Calculated properties

Crystal	Space group	System	Theory	Volume [Å³/atom]	expt.
rock-salt TaC	Fm-3m	at 7.5 GPa	TPSS	10.9	TaC (Fm-3m) at ambient pressure: volume 11.04 Å³/atom (diffraction)
TiMoCN	R3m	-	r²SCAN	10.0	-
La4Mg2Be3Si5	Amm2	-	r²SCAN	20.9	-
MgAuAs	Cmcm	-	HSE06	24.7	-
ZrIBr	R-3	-	r²SCAN+rVV10	31.4	-
PdSe2I2Br4	P-1	-	r²SCAN+rVV10	32.3	-
β-zirconium	-	-	MEAM (force field)	22.9	volume 23.72 Å³/atom (diffraction)
HfTeI	P-1	-	r²SCAN+rVV10	31.9	-
ScInYN3	P3m1	-	SevenNet-0 (machine-learned potential)	13.0	-
NaNO	C2/m	-	vdW-DF-cx	12.0	-
Mg4Ag4SbAs3	P-43m	-	GGA-PBEsol	20.5	-
TaIrSi	Pnma	no spin	GGA-PBE	14.9	TaIrSi (Pnma): volume 14.64 Å³/atom (diffraction)